Computed values

When K3NaBe2F8 in P-3m1 is calculated with r2SCAN, the me* (∥ ab) is 0.57 m₀ and the electron effective mass along the c axis is 0.59 m₀.
We ran r2SCAN+rVV10 on TaNb2Te6 in C2/m and found that its avg. Bader charge (Ta) is 1.38 e, its avg. Bader charge (Nb) is 1.16 e and its avg. Bader charge (Te) is -0.62 e.
We ran r2SCAN+rVV10 on PtP2O6F2 in P-3 and found that its Pt root mean square displacement (1D RMSD) at 0 K is 0.027 Å, its P root mean square displacement (1D RMSD) at 0 K is 0.040 Å, its O root mean square displacement (1D RMSD) at 0 K is 0.057 Å and its F root mean square displacement (1D RMSD) at 0 K is 0.063 Å.
We ran HSE06 on CsRbCu4Cl4I2 in Pm and found that its lattice parameter along the a axis is 7.637 Å, its b-axis length is 5.599 Å, its unit cell dimension c is 8.889 Å, its crystal density is 4.061 g/cc, its average nearest-neighbour interatomic distance is 2.586 Å and its cell angle beta (conventional cell) is 110.9 °.
We ran an estimate of Ce³⁺'s light (PBEsol ΔSCF and a learned potential's force constants, scaled to measurement) on Gd3O(CO3)3(OH) in R3 and found that its estimated photon energy of 5d → 4f emission from trivalent cerium is 3.25 eV.
We ran r2SCAN on a random alloy of Pt0.5Rh0.5 in Fm-3m and found that its ΔHf is -0.02 eV/atom.
We ran r2SCAN on BaMgP2O7 in P21/c (temperature: 300 K) and found that its κ-weighted median phonon speed is 2.7 km/s.
We ran HSE06 on PdP2 in C2/c and found that its calculated energy band gap is 1.01 eV. Experimentally, it has a band gap of 0.65 eV.
When C7H7N5O2S in P-1 (pressurized to 6 GPa) is calculated with r2SCAN+D3(BJ), the lattice parameter along the a axis is 6.331 Å, the b-axis length is 6.769 Å, the unit cell dimension c is 9.374 Å, the crystal density is 2.034 g/cc, the average nearest-neighbour interatomic distance is 1.164 Å and the smallest first-neighbour distance of hydrogen is 1.007 Å. In experiments on C7H7N5O2S (P-1), a = 7.04, b = 7.171, c = 10.367 Å (single crystal, 296 K, single-crystal X-ray diffraction, on the paper's own axes).
We ran r2SCAN + SOC on CoPd6Cu5 in Immm and found that its total spin magnetisation (μ₀M_spin) is 0.21 T.
We ran HSE06 on Ge replacing Si next to Mg replacing Si in low quartz (SiO2) (remark: the host may rearrange around Mg_Si(0)) and found that its binding energy ((Ge_{Si}–Mg_{Si}) (q = 0) from Ge_{Si} (q = 0) + Mg_{Si} (q = 0), isolated defects minus complex) is 0.23 eV.
We ran r2SCAN on Ba2TiIrO6 in Fm-3m (remark: metallic, and in good metals electrons carry most of the heat) and found that its K/μ is 1.90, its longitudinal sound velocity vL is 6.34 km/s, its S-wave velocity VS is 3.53 km/s, its average acoustic velocity is 3.93 km/s, its Debye temperature (ΘD) is 500 K and its minimum phonon thermal conductivity is 1.4 W/m·K.